Computed values

HSE06 hybrid DFT run on tetragonal HfTi2Au (P4/mmm) finished: cell volume per atom = 18.4 Å³ per atom
r2SCAN+rVV10 run on Rb3BiNp2Te6 (C2/m) finished: cell volume per atom = 38.8 Å³ per atom
r2SCAN meta-GGA run on rhombohedral Li4Ce3USe8 (R-3m) finished: cell volume per atom = 25.3 Å³ per atom
PET-MAD-S 1.6 (machine-learned potential) run on AlInSiS (Cc) finished: cell volume per atom = 24.2 Å³ per atom
BEEF-vdW run on InGaSTe (P-3m1), -1.5% biaxial strain in the (0001) plane finished: cell volume per atom = 30.2 Å³ per atom
SevenNet-0 (machine-learned potential) run on Ag2HgGeSe4 (Pmn21) finished: cell volume per atom = 27.7 Å³ per atom
DFT-LDA run on rhombohedral PbP (R-3m) finished: cell volume per atom = 27.1 Å³ per atom
r2SCAN meta-GGA run on rhombohedral BaNiCo3O8 (R-3m) finished: cell volume per atom = 13.0 Å³ per atom
r2SCAN+U run on monoclinic K4AgPu3O12 (C2/m) finished: cell volume per atom = 15.6 Å³ per atom
r2SCAN meta-GGA run on tetragonal Sc2CuN (P4/nmm) finished: cell volume per atom = 14.2 Å³ per atom
r2SCAN+rVV10 run on Ta2Be3Zn (P63/mmc) finished: cell volume per atom = 12.1 Å³ per atom
MACE-MPA-0 (machine-learned potential) run on W7Si (Fmmm) finished: cell volume per atom = 15.7 Å³ per atom
r2SCAN meta-GGA run on Nd2CoGe2 (C2/m) finished: cell volume per atom = 21.9 Å³ per atom
PET-MAD-S 1.6 (machine-learned potential) run on triclinic ZnCd2Al2Te6 (P1) finished: cell volume per atom = 32.9 Å³ per atom
PET-OMat-S (machine-learned potential) run on YSH (P63/mmc), +1% biaxial strain in the (11-20) plane finished: cell volume per atom = 15.4 Å³ per atom
SCAN+rVV10 run on tetragonal Bi2O2Se (I4/mmm), -3% biaxial strain in the (110) plane finished: cell volume per atom = 17.6 Å³ per atom; vs expt.: unstrained Bi2O2Se (I4/mmm): volume 18.49 Å³/atom (diffraction)